First-principles data

Within r²SCAN, LaMgPd2Al in I-4m2 is found to have a ΔHf of -0.76 eV atom⁻¹.

tetragonal HfVN₂ (hafnium vanadium nitride) in I4₁/amd was studied in SevenNet-0 (machine-learned potential) (remark: not the ground state), where its ΔHf equals -1.37 eV atom⁻¹.

Within r²SCAN, orthorhombic Fe₄AlGe (iron aluminum germanide) in Pmc2₁ is found to have a ΔHf of -0.10 eV atom⁻¹.

Within HSE, tetragonal Ru-Pt-Al compound Ru₂PtAl₃ in P4/mmm (remark: doubtful: it includes the strain energy of another functional's geometry) is found to have a ΔHf of -1.04 eV atom⁻¹.

cubic RuTeSe in P2₁3 was studied in r²SCAN+rVV10, where its ΔHf equals -0.47 eV atom⁻¹.

orthorhombic Sc₄GeTe₃ in Cmmm was studied in r²SCAN, where its ΔHf equals -1.27 eV atom⁻¹.

Within r²SCAN+rVV10, monoclinic As₄S₄ in C2/c is found to have a ΔHf of -0.16 eV atom⁻¹. As measured, As4S4 (C2/c) has a formation enthalpy of -31 kJ/mol for AsS (β, 298.15 K).

pyrochlore Nd₂Sn₂O₇ was studied in r²SCAN, where its ΔHf equals -2.79 eV atom⁻¹. In experiments on it, the formation enthalpy is -3061 kJ/mol, or -2.884 eV/atom (drop solution calorimetry with the oxides' enthalpies).

Within r²SCAN+D4, rhombohedral PtS₂ (platinum sulfide) in R-3m is found to have a ΔHf of -0.44 eV atom⁻¹. As measured, PtS2 (P-3m1) has a formation enthalpy of -108.8 kJ/mol.

Within r²SCAN+rVV10, rhombohedral MgAlInHfO₆ in R3 is found to have a ΔHf of -3.07 eV atom⁻¹.

NaLa2TaS6 in P21/c was studied in r²SCAN+D3(BJ)-ATM (remark: doubtful: it includes the strain energy of another functional's geometry), where its ΔHf equals -1.97 eV atom⁻¹.

orthorhombic CsBrF₂ in Pnma was studied in r²SCAN, where its ΔHf equals -1.89 eV atom⁻¹.

orthorhombic BaLaMnSe₄ (barium lanthanum manganese selenide) in Cmcm was studied in r²SCAN+rVV10, where its ΔHf equals -1.73 eV atom⁻¹.

Within r²SCAN, trigonal Ca-Sc-Cu-Pb compound CaScCu₂Pb₂ in P-3m1 is found to have a ΔHf of -0.39 eV atom⁻¹.

Sc2CoIr5B2 in P4/mbm was studied in r²SCAN, where its ΔHf equals -0.75 eV atom⁻¹.

Within r²SCAN+U+rVV10, rhombohedral Ag₆MnCl₁₂ (silver manganese chloride) in R-3 is found to have a ΔHf of -0.69 eV atom⁻¹.

rock-salt CaO in Fm-3m was studied in revPBE, where its ΔHf equals -2.78 eV atom⁻¹. Measurements on CaO (Fm-3m) find a formation enthalpy of -151.9 kcal/mol (cubic).

tetragonal Mo-Ni-Cu compound MoNiCu₂ in P4mm was studied in MACE-MPA-0 (machine-learned potential), where its ΔHf equals 0.06 eV atom⁻¹.

monoclinic Ta₂V₃P₂ (tantalum vanadium phosphide) in C2/m was studied in r²SCAN, where its ΔHf equals -0.76 eV atom⁻¹.

Within r²SCAN+D3(BJ), monoclinic Ni₂CuTe₆ (nickel copper telluride) in C2/m is found to have a ΔHf of -0.16 eV atom⁻¹.

Within r²SCAN, rhombohedral Ba-Pt-Pd compound Ba₃PtPd₈ in R-3m is found to have a ΔHf of -0.55 eV atom⁻¹.

monoclinic TiWSe₄ (titanium tungsten selenide) in P2/m was studied in vdW-DF-cx (remark: doubtful: it includes the strain energy of another functional's geometry), where its ΔHf equals -0.72 eV atom⁻¹.

Within SevenNet-0 (machine-learned potential), monoclinic Cu-Ag-In compound Cu₃Ag₂In in C2 (remark: doubtful: it relaxed to a cell whose proportions differ from the given one's by over 8%) is found to have a ΔHf of 0.06 eV atom⁻¹.

tetragonal Ti₂NbFe₅B₂ (titanium niobium iron boride) in P4/mbm was studied in r²SCAN, where its ΔHf equals -0.23 eV atom⁻¹.

Within r²SCAN, triclinic CsMg₂RhTa₃O₁₁(OH) in P-1 is found to have a ΔHf of -2.60 eV atom⁻¹.

YHfNi10 in Pmmm was studied in r²SCAN, where its ΔHf equals -0.28 eV atom⁻¹.

Within HSE, Y2IrCu3 in R-3m is found to have a ΔHf of -0.41 eV atom⁻¹.

Within GGA-PBEsol, tetragonal Sr-Ca-La-Au compound SrCaLa₂Au in P4/mmm is found to have a ΔHf of -0.16 eV atom⁻¹.

Within r²SCAN, orthorhombic LaMgAl₃O₇ (lanthanum magnesium aluminum oxide) in Cmm2 is found to have a ΔHf of -3.26 eV atom⁻¹.

tetragonal Mn-Pd-Ni-Ga compound MnPdNiGa in I-4m2 was studied in r²SCAN, where its ΔHf equals -0.46 eV atom⁻¹.

Within r²SCAN+rVV10, triclinic C₃H₁₁NO₇P₂Zn in P-1 is found to have a ΔHf of -1.01 eV atom⁻¹.

Within r²SCAN, tetragonal Mn-Ru-Sn compound MnRuSn in P4/nmm is found to have a ΔHf of -0.14 eV atom⁻¹.